| compound | space group | system | theory | remark | result | experiment |
|---|---|---|---|---|---|---|
| AsNa<sub>3</sub>Se<sub>3</sub> | P2<sub>1</sub>3 | - | r2SCAN+rVV10 | - | calculated E<sub>g</sub>^dir 2.38 eV | - |
| Cs<sub>2</sub>HgS<sub>4</sub>Ti | Fddd | - | r2SCAN+rVV10 | - | atomic volume 32 A^3/atom | - |
| Co<sub>5</sub>NdP<sub>3</sub> | Pnma | - | DFT-r2SCAN | - | Nd 5d contribution to N(E<sub>F</sub>) in states per eV per Nd atom 0.22; Co 3d contribution to N(E<sub>F</sub>) in states per eV per Co atom 0.32; P 3p contribution to N(E<sub>F</sub>) in states per eV per P atom 0.089 | - |
| C<sub>26</sub>H<sub>28</sub>Cl<sub>2</sub>N<sub>4</sub>O<sub>2</sub>RuS<sub>2</sub> | C2 | - | r2SCAN+rVV10 | - | mean net atomic charge of N from Bader analysis -1.29 e; mean net atomic charge of H from Bader analysis 0.08 e; mean net atomic charge of Ru from Bader analysis 1.02 e; mean net atomic charge of C from Bader analysis 0.10 e; mean net atomic charge of O from Bader analysis -1.36 e; mean net atomic charge of S from Bader analysis 1.30 e | - |
| GeNb<sub>2</sub>O<sub>6</sub> | Cc | - | DFT-r2SCAN | signs depend on the cell's orientation | SHG coefficient d<sub>13</sub> -6.22 pm/V; SHG coefficient d<sub>31</sub> -6.21 pm/V; SHG coefficient d<sub>33</sub> -5.07 pm/V; SHG coefficient d<sub>11</sub> -3.36 pm/V; SHG coefficient d<sub>12</sub> -1.68 pm/V; SHG coefficient d<sub>32</sub> 0.52 pm/V | - |
| B<sub>4</sub>Y | P4/mbm | Lu-on-Y substitution (Lu<sub>Y</sub>), substitution level 1/8 | DFT-HSE06 | - | DOS within ~0.4 eV of E<sub>F</sub> 0.094 states/eV per atom | - |
| HgI<sub>6</sub>PbRb<sub>2</sub> | P1 | - | r2SCAN+rVV10 | - | calculated E<sub>g</sub>^dir 2.15 eV; calculated band gap in the presence of spin-orbit coupling 1.87 eV | - |
| HgMnTe2 | P3m1 | - | DFT (LDA) | not the ground state | DOS within ~0.2 eV of E<sub>F</sub> 0.402 states/eV per atom; avg. Fermi velocity v<sub>F</sub> 2.476 10⁵ m/s; spin polarisation near the Fermi level -44.53 %; maximum site-projected spin moment 3.917 Bohr magnetons | - |
| Ga<sub>2</sub>Mg<sub>2</sub>S<sub>4</sub>Se | P-3m1 | at T = 600 K | r2SCAN+rVV10 | - | size of cubic forces relative to harmonic forces in per cent for classical thermal motion 27; percentage of the inverse lifetime of heat-carrying phonons due to four-phonon collisions 12; percentage contribution of tunneling to thermal conductivity 6 | - |
| film of bcc Nb(111) on hexagonal Zn(0001) | - | - | r2SCAN+rVV10 | - | ideal work of separation 3.08 J m⁻²; minimum atom–atom distance between film and substrate 2.64 angstrom; work function of the film minus that of the substrate -0.45 eV | - |
| BaMn<sub>4</sub>P<sub>4</sub>Y | P4/mmm | at 6 gigapascals | DFT-r2SCAN | - | DOS within ~0.2 eV of E<sub>F</sub> 0.365 states/eV per atom; spin polarisation near the Fermi level -9.63 %; maximum site-projected spin moment 2.000 Bohr magnetons | - |
| La6MoO12 | R-3 | at 600 K | DFT-r2SCAN | - | median phonon MFP for thermal transport 19 nm; median group velocity v<sub>g</sub> of the heat carriers 2.7 km s⁻¹; median lifetime of heat-carrying phonons 5.3 ps | - |
| CaO<sub>3</sub>Sn | I4/mcm | - | DFT-r2SCAN | - | m<sub>h</sub> (∥ ab) 3.4 m0; hole effective mass along [001] 2.5 m0 | - |
| Al<sub>3</sub>Fe<sub>2</sub>Pt | P4/mmm | neutral Fe vacancy (V<sub>Fe</sub>), relative to the pure elements, supercell of 24 atoms | PET-OMat-S (machine-learned potential) | - | E<sub>f</sub> 1.0 eV | - |
| α-SV<sub>3</sub> | - | - | DFT-r2SCAN | - | atomic volume 12 A^3/atom | volume = 12.86 Å³/atom (diffraction) |
| orthorhombic inverse perovskite OSiSr<sub>3</sub> | - | Si 2p photoelectron line, reference: silicon, in space group 227 | DFT-r2SCAN | - | electron binding energy with the valence band edge E<sub>v</sub> taken as zero 97.66 eV; core-electron binding energy shift (ΔCEBE) -1.13 eV; core-level binding energy shift due to initial-state effects -0.87 eV; core-level shift due to final-state effects -0.26 eV | - |
| ThCr2Si2-type BaP<sub>2</sub>Zn<sub>2</sub> | - | n-type conduction | HSE06 + spin-orbit coupling | - | thermoelectric power at 600 K and a carrier density of 1e+18 cm⁻³ -443 μV/K; thermoelectric power at 600 K and a carrier density of 1e+19 cm⁻³ -264 μV/K; thermoelectric power at 600 K and a carrier density of 1e+20 cm⁻³ -101 μV/K | - |
| CaGe2O5 | P-1 | - | Boltzmann equation in r2SCAN | - | wave-like tunneling fraction of the lattice thermal conductivity at 300 K from the Boltzmann transport equation with r2SCAN 6.93 %; ratio of maximum to minimum directional lattice thermal conductivity at 300 K from the Boltzmann transport equation with the r2SCAN functional 1.41; minimum principal component of κ<sub>ph</sub>(300 K) from the BTE at the r²SCAN level 6.40 W/mK; ⟨Γ/ω⟩ (phonon BTE, r2SCAN, 300 K) 1.69 %; isotropic average of the lattice thermal conductivity at 300 K at the r2SCAN level 7.56 W/mK | - |
| brannerite-type MgO<sub>6</sub>V<sub>2</sub> | C2/m | - | DFT-r2SCAN | - | wavenumber of the most intense infrared band 536 cm-1; intensity of the strongest IR band 4733 km/mol; infrared intensity sum 10915 km/mol; ω<sub>LO</sub>,max 1014 cm-1 | - |
| Cs<sub>2</sub>Cu<sub>2</sub>NpSe<sub>4</sub> | C2/m | Np-237 Mossbauer data | r2SCAN+rVV10 | - | Np isomer shift δ (vs. NpAl<sub>2</sub>) 4 mm/s | - |
| LiO<sub>2</sub>Pr | P2<sub>1</sub>/c | Li-on-Pr antisite (Li<sub>Pr</sub>) | DFT-HSE06 | further charges may be stable; 4f levels left out | transition level ε(-2/0) measured from the VBM 1.00 eV; transition level ε(-2/0) measured down from the CBM 3.95 eV | - |
| BaFeN<sub>3</sub> | Cmcm | - | DFT-r2SCAN | - | effective mass of electrons 1.20 m0 | - |
| Y4Ru2Ag | R-3m | - | DFT-r2SCAN | - | mean net atomic charge of Y from Bader analysis 1.44 e; mean net atomic charge of Ru from Bader analysis -2.34 e; mean net atomic charge of Ag from Bader analysis -1.10 e | - |
| ReB2-type B<sub>2</sub>W | - | (21-30) surface plane | DFT-r2SCAN | - | surface energy 3.6 J m⁻² | - |